r²SCAN run on AgBiF4 [P4/mmm], (101) surface, ending in F over F and AgBi finished: surface energy per unit area = 0.34 J m⁻²
HSE06 run on BaCoGa₄ [Pmma, orthorhombic], neutral Ga-on-Co antisite defect, simulation box of 24 atoms finished: average DOS within approximately ±0.4 eV of the Fermi level = 0.273 states/eV per atom
r²SCAN+rVV10 run on ThRhSb [F-43m], at 600 K finished: force from third-order IFCs as % of that from second-order IFCs at classical thermal displacements = 20, percentage of the inverse lifetime of heat-carrying phonons due to four-phonon collisions = 18, percentage contribution of tunneling to thermal conductivity = 6
r²SCAN+rVV10 run on K₂Ce₂S₅ [Cmce, orthorhombic] finished: bulk modulus B0 = 47 GPa
r²SCAN+rVV10 run on orthorhombic SrPbO3 [Pnma] finished: a = 5.992 Å, b-axis lattice constant = 8.326 Å, unit-cell parameter c = 5.854 Å; vs experimental value: a = 5.952 Å (14 K, powder XRD, on the paper's own axes)
PBEsol run on Ta₂FeB₂ [P4/mbm, tetragonal], substitutional P on the B site, 1/12 substitution finished: substitution energy = 0.37 eV
r²SCAN run on ordered BeGe₀.₅Si₀.₅As₂ [I4̄, tetragonal], T = 600 K finished: a-axis lattice thermal conductivity of a single 100 nm grain = 11 W/m·K, κL along b in a single 100 nm grain = 11 W/m·K, c-axis lattice thermal conductivity of a single 100 nm grain = 9.4 W/m·K
r²SCAN with HSE06 band edges run on O3-NaRhO₂, substitutional Ca on the Na site (remark: further charges may be stable) finished: PL band width W(300 K) for hole capture by the 0 state = 0.55 eV
r²SCAN run on Y3Co2In [P4/mmm] finished: mean imaginary part of the interband dielectric function from 800 to 2500 nm = 18
r²SCAN run on ZrPd2 [I4/mmm] finished: density ρ = 9.80 g/cm³, crystal binding energy relative to isolated atoms = 5.42 eV per atom, total DOS at the Fermi energy = 0.575 per eV per atom
r²SCAN run on Tl₂Cu₂TeO₆ [C2/m, monoclinic] finished: ΔE_hull = 54 meV atom⁻¹, crystal binding energy relative to isolated atoms = 3.71 eV per atom, density ρ = 7.56 g/cm³, formation energy with SOC = -0.833 eV per atom
r²SCAN run on Ca₅Pd₂Sn [I4/mcm, tetragonal] finished: 4d-projected electron count per Pd site in the occupied bands = 9.7, occupied Pd 4d band centre relative to EF = -3.02 eV, 5s-projected electron count per Sn site in the occupied bands = 1.8, occupied Sn 5s band centre relative to EF = -7.23 eV, 5p-projected electron count per Sn site in the occupied bands = 4.3, occupied Sn 5p band centre relative to EF = -1.71 eV
r²SCAN run on Hf₄ZnC₂As [P6̄m2, hexagonal] finished: occupied As 4s band centre relative to EF = -11.30 eV, 4p-projected electron count per As site in the occupied bands = 3.7, occupied As 4p band centre relative to EF = -3.26 eV
HSE06, as a correction to r²SCAN+rVV10 run on chalcopyrite CdSiAs2 [I-42d], (110) surface finished: surface HSE06-calculated ionization energy (IE) = 5.30 eV, E_vac − E_CBM (HSE06, most stable face) = 3.79 eV; vs experimental value: CdSiAs2 (chalcopyrite, I-42d): surface electron affinity = 3.85 eV
r²SCAN run on Mg2CoAuN [P4/mmm] finished: Co 3d projected DOS at the Fermi level (states/eV per Co atom) = 0.54, Au 5d projected DOS at the Fermi level (states/eV per Au atom) = 0.032, N 2p projected DOS at the Fermi level (states/eV per N atom) = 0.16
r²SCAN with HSE06 band edges run on LuBiO₃ [Pnma, orthorhombic], substitutional Cl on the O site, defect on 8d at 0.18, 0.56, 0.67, under the growth conditions where it forms most easily (remark: further charges may be stable) finished: E_f(q = +1, EF = E_VBM) = 0.73 eV
r²SCAN+rVV10 run on C₁₁H₁₃ON₄Cl [P1, triclinic] finished: electron mass 16° off the [110] direction = 2.1 mₑ, me* at 22° from a = 3.1 mₑ
r²SCAN run on NpSiH [Cmcm, orthorhombic] finished: calculated electronic band gap = 0.00 eV
r²SCAN run on Cu₂ZnSiS₄ (CZSiS) [Pmn2₁, orthorhombic] finished: average net Bader charge per Cu atom = 0.54 e, average net Bader charge per Zn atom = 0.97 e, average net Bader charge per Si atom = 2.63 e, average net Bader charge per S atom = -1.17 e
r²SCAN run on ordered Ba₀.₅Ca₀.₅Al [Cmcm, orthorhombic] finished: 5p-projected electron count per Ba site in the occupied bands = 6.0, occupied Ba 5p band centre relative to EF = -14.28 eV, 3p-projected electron count per Al site in the occupied bands = 2.9, occupied Al 3p band centre relative to EF = -2.02 eV
r²SCAN run on LaAg₃Ti₄O₁₂ [Im3̄, cubic] finished: average net Bader charge per Ag atom = 0.93 e, average net Bader charge per La atom = 2.15 e, average net Bader charge per Ti atom = 2.34 e, average net Bader charge per O atom = -1.19 e
HSE06 run on TbBi (terbium monobismuthide) [Fm3̄m, cubic] finished: intrinsic carrier conc. (T = 300 K) = 4.2e+20 per cm³, intrinsic carrier conc. (T = 600 K) = 4.3e+20 per cm³, intrinsic carrier conc. (T = 900 K) = 4.5e+20 per cm³
RPA@r²SCAN run on TaWNbC₃ [P3m1, trigonal] finished: formation enthalpy = -0.40 eV per atom
r²SCAN run on Y₂HfPd₉ [P4/mmm, tetragonal] finished: Y 4d projected DOS at the Fermi level (states/eV per Y atom) = 0.33, Hf 5d projected DOS at the Fermi level (states/eV per Hf atom) = 0.40, Pd 4d projected DOS at the Fermi level (states/eV per Pd atom) = 0.067
HSE06 on a learned potential's paths run on Ruddlesden-Popper Sr2TiO4 [I4/mmm], Sr migration by the vacancy mechanism, charge: 2, path: the easiest finished: migration energy ΔEm = 1.73 eV
r²SCAN+rVV10 run on HgGeTe [P3m1, trigonal], T = 300 K finished: force from third-order IFCs as % of that from second-order IFCs at classical thermal displacements = 28, percentage of the inverse lifetime of heat-carrying phonons due to four-phonon collisions = 17, percentage contribution of tunneling to thermal conductivity = 11
r²SCAN+rVV10 run on Fr₂MnPo₂ [Ibam, orthorhombic] finished: ΔE_hull = 0.0 meV atom⁻¹, density ρ = 6.46 g/cm³, formation energy with SOC = -0.801 eV per atom
r²SCAN+rVV10 run on Sn₂GeS₃ [Pnma, orthorhombic], (1 0 0) facet, against: TiO2 finished: surface semilocal IP = 4.66 eV, surface semilocal EA = 3.64 eV
r²SCAN run on Sc₃MgN [Pm3̄m, cubic] finished: V/N = 18.4 Å³ per atom
r²SCAN+U run on FeMoO₄F [P4/nmm, tetragonal] finished: G-modulus = 46.1 GPa, Young's modulus = 120 GPa, Poisson's ratio = 0.30, density ρ = 4.11 g/cm³, bulk modulus B = 97.6 GPa, universal anisotropy index A^U = 0.61
r²SCAN+rVV10 with HSE06 band edges run on Lu₂WO₆(100)/ZnO(112̄0) junction finished: valence band offset ΔEv (positive if lower in ZnO) = -1.73 eV, conduction band offset ΔEc (positive if lower in ZnO) = 0.495 eV
r²SCAN+rVV10 run on film of trigonal SiO₂(101̄0) on MgF₂(110) finished: shortest distance across the interface = 1.61 Å